Simulation summary

* Ce2WC2 (space group P42/mnm), (001) surface, ending in 2 Ce over C: DFT-r2SCAN half the trace of the surface stress tensor (tensile positive) 1.5 N/m
* Sr₄Au₃Zn (space group Pmm2): DFT-r2SCAN Re(ε) at 633 nm -7.1, imaginary part of the dielectric function at 633 nm 6.3
* 2H delafossite AgAlO₂, interstitial O: r²SCAN with HSE06 band edges E(-1/0) - E_VBM 2.09 eV, E_CBM - E(-1/0) 0.75 eV, E(-2/-1) - E_VBM 2.35 eV, E_CBM - E(-2/-1) 0.49 eV
* LaCu₃Ni₄O₁₂ (space group Im-3): r²SCAN+U n(Ni 3d) per atom summed over filled states 8.0, barycentre of the filled part of the Ni 3d band referenced to the Fermi energy -3.72 eV, n(O 2p) per atom summed over filled states 4.9, barycentre of the filled part of the O 2p band referenced to the Fermi energy -3.30 eV
* In3AlSb4 (space group I-42m), at 300 K: r²SCAN+rVV10 lattice thermal conductivity κL in the a direction 12 W/m-K, κph ∥ b 12 W/m-K, lattice thermal conductivity along the c axis 10 W/m-K
* SiC (space group C2/m): DFT-r2SCAN mean atomic volume 11 Å^3/atom; vs expt.: SiC (24-layer polytype, R3m): volume 10.37 Å³/atom (diffraction)
* La₃SeS₂ (space group P-3m1): r²SCAN+rVV10 mean atomic volume 26 Å^3/atom
* Al4Si (space group I4/m): DFT-HSE06 ΔEf 0.1 eV atom⁻¹
* Pd₅CuAg₄ (space group P4/mmm): DFT-r2SCAN abs. cross section per particle volume (small sphere in water, 400–700 nm) 22 μm²/μm³, abs. cross section per particle volume (small sphere in water, 700–1350 nm) 5.8 μm²/μm³
* Cd₅MgS₅Se (space group P3m1): DFT-PBEsol ΔEf -0.7 eV atom⁻¹
* Na2AcLaSe4 (space group P2/m): DD-RSH-CAM computed VBM–CBM gap 3.4 eV
* V₄Mo₃Al (space group P4/mmm): DFT-r2SCAN unscreened free-electron (Drude) plasma energy 4.07 eV, minimum Drude plasma frequency over polarization directions 3.60 eV, lowest volume plasmon energy Ep 15.84 eV, Q_LSP (−ε′/ε″) at 633 nm 0.15, absorptance averaged over the solar spectrum in the opaque limit 35 %, daylight transmittance of a 10 nm film 16 %